Calculated properties

β-VO(PO4) (space group Pnma) by r2SCAN → lattice vibrational entropy at 50 K 6.3 J/(mol K), lattice vibrational entropy at 100 K 24.5 J/(mol K), lattice vibrational entropy at 200 K 67.9 J/(mol K), lattice vibrational entropy at 298 K 107.1 J/(mol K), lattice vibrational entropy at 600 K 199.5 J/(mol K), lattice vibrational entropy at 1000 K 280.7 J/(mol K) [experiment: VO(PO4) (phase not stated): standard entropy 125.1 J/(mol K) (298 K)]
Mg2ZrPd9 (space group P4/mmm) by r2SCAN → energy above the convex hull 13 meV atom⁻¹, cohesive energy Ec 4.44 eV per atom, DOS(EF) 0.82 per eV per atom, γ_band 23.3 mJ/(mol K²), ρ_calc 9.80 g/cm³
BaSrGe (space group F-43m) by r2SCAN → softest optical mode frequency at q = 0 (negative if unstable) 98.79 1/cm, average linear thermal expansion coefficient at room temperature 15.31 10⁻⁶/K, thermodynamic Grüneisen parameter γth at room temperature 1.188, Cp(300 K) 74.79 J/(mol K), entropy S at T = 298.15 K 144.03 J/(mol K)
InAlSe3 (space group R3c) by PET-OMAD-S (machine-learned potential) → softest optical mode frequency at q = 0 (negative if unstable) 66.00 1/cm, average linear thermal expansion coefficient at room temperature 11.14 10⁻⁶/K, thermodynamic Grüneisen parameter γth at room temperature 1.336, Cp(300 K) 119.70 J/(mol K), entropy S at T = 298.15 K 178.85 J/(mol K)
CoAuGe2 (space group R-3m) by r2SCAN → energy above the convex hull 144 meV atom⁻¹, cohesive energy Ec 3.89 eV per atom, DOS(EF) 0.38 per eV per atom, γ_band 3.60 mJ/(mol K²), ρ_calc 10.36 g/cm³, formation energy with SOC 0.089 eV per atom
V5NiPt4 (space group P4/mmm) by r2SCAN → energy above the convex hull 66 meV atom⁻¹, cohesive energy Ec 5.60 eV per atom, DOS(EF) 0.69 per eV per atom, γ_band 16.4 mJ/(mol K²), ρ_calc 13.18 g/cm³, formation energy with SOC -0.524 eV per atom
body-centered cubic Mo by PBEsol+DMFT → electronic specific-heat coefficient γ 1.521 mJ/(mol K²) [experiment: Sommerfeld coefficient 1.83 mJ/(mol K²)]
TaNbGaC (space group P63mc) by r2SCAN → energy above the convex hull 9 meV atom⁻¹, cohesive energy Ec 6.80 eV per atom, DOS(EF) 0.40 per eV per atom, γ_band 3.76 mJ/(mol K²), ρ_calc 10.32 g/cm³, formation energy with SOC -0.594 eV per atom
Ni3Bi4 (space group C2/m) by r2SCAN → energy above the convex hull 16 meV atom⁻¹, cohesive energy Ec 3.28 eV per atom, DOS(EF) 0.56 per eV per atom, γ_band 9.17 mJ/(mol K²), ρ_calc 11.13 g/cm³, formation energy with SOC 0.075 eV per atom
Ta3AsS3 (space group P63/m) by r2SCAN → energy above the convex hull 58 meV atom⁻¹, cohesive energy Ec 6.08 eV per atom, DOS(EF) 0.37 per eV per atom, γ_band 6.02 mJ/(mol K²), ρ_calc 8.50 g/cm³, formation energy with SOC -0.988 eV per atom
YPdTl (space group P-62m) by r2SCAN → energy above the convex hull 0.0 meV atom⁻¹, cohesive energy Ec 4.16 eV per atom, DOS(EF) 0.75 per eV per atom, γ_band 5.28 mJ/(mol K²), ρ_calc 9.99 g/cm³, formation energy with SOC -0.757 eV per atom
TiTa2Si6 (space group C222) by PBEsol+DMFT → electronic specific-heat coefficient γ 4.995 mJ/(mol K²)
DyMnGa (space group P-62m) by r2SCAN → energy above the convex hull 0.0 meV atom⁻¹, DOS(EF) 0.42 per eV per atom, γ_band 2.97 mJ/(mol K²), ρ_calc 7.81 g/cm³, total magnetization excluding 4f moments 0.00 μB per formula unit
TiCoPtCu (space group F-43m) by PBEsol+DMFT → electronic specific-heat coefficient γ 4.800 mJ/(mol K²)
C3H4CuN3S (space group P21/c) by r2SCAN+rVV10 → constant-volume heat capacity at 50 K 26 J/(mol K), constant-volume heat capacity at 100 K 62 J/(mol K), constant-volume heat capacity at 200 K 104 J/(mol K), constant-volume heat capacity at 298 K 134 J/(mol K), constant-volume heat capacity at 600 K 200 J/(mol K), constant-volume heat capacity at 1000 K 244 J/(mol K)
CoAu2Ga2 (space group P3m1) by PBEsol+DMFT → electronic specific-heat coefficient γ 11.715 mJ/(mol K²)
NbP (space group I41md) by PBEsol+DMFT → electronic specific-heat coefficient γ 0.302 mJ/(mol K²) [experiment: Sommerfeld coefficient 0.15 mJ/(mol K²) (below 10 K, from the heat capacity, on a single crystal)]
Mg2CoRuAs2 (space group Ibam) by r2SCAN → energy above the convex hull 115 meV atom⁻¹, cohesive energy Ec 3.77 eV per atom, DOS(EF) 0.54 per eV per atom, γ_band 7.62 mJ/(mol K²), ρ_calc 6.14 g/cm³
La12RhIr6 (space group R-3) by r2SCAN → energy above the convex hull 7 meV atom⁻¹, cohesive energy Ec 5.73 eV per atom, DOS(EF) 0.64 per eV per atom, γ_band 28.9 mJ/(mol K²), ρ_calc 8.36 g/cm³, formation energy with SOC -0.687 eV per atom
MgAu2Sb (space group P4/mmm) by r2SCAN → energy above the convex hull 150 meV atom⁻¹, cohesive energy Ec 3.01 eV per atom, DOS(EF) 0.28 per eV per atom, γ_band 2.60 mJ/(mol K²), ρ_calc 11.23 g/cm³, formation energy with SOC -0.238 eV per atom
LaAg2SnGe (space group I4mm) by r2SCAN → energy above the convex hull 11 meV atom⁻¹, cohesive energy Ec 3.84 eV per atom, DOS(EF) 0.24 per eV per atom, γ_band 2.85 mJ/(mol K²), ρ_calc 7.96 g/cm³, formation energy with SOC -0.483 eV per atom
CaLaCo (space group Cmcm) by r2SCAN → energy above the convex hull 73 meV atom⁻¹, cohesive energy Ec 3.55 eV per atom, DOS(EF) 0.73 per eV per atom, γ_band 5.13 mJ/(mol K²), ρ_calc 4.20 g/cm³
ZrSiO4 (space group I41/amd) by r2SCAN → lattice vibrational entropy at 50 K 2.4 J/(mol K), lattice vibrational entropy at 100 K 14.4 J/(mol K), lattice vibrational entropy at 200 K 50.4 J/(mol K), lattice vibrational entropy at 298 K 85.2 J/(mol K), lattice vibrational entropy at 600 K 166.8 J/(mol K), lattice vibrational entropy at 1000 K 237.0 J/(mol K) [experiment: standard entropy 84 J/(mol K) (zircon, 298 K)]
MgCo4B4 (space group Cmme) by r2SCAN → energy above the convex hull 0.0 meV atom⁻¹, cohesive energy Ec 5.30 eV per atom, DOS(EF) 0.34 per eV per atom, γ_band 7.29 mJ/(mol K²), ρ_calc 5.86 g/cm³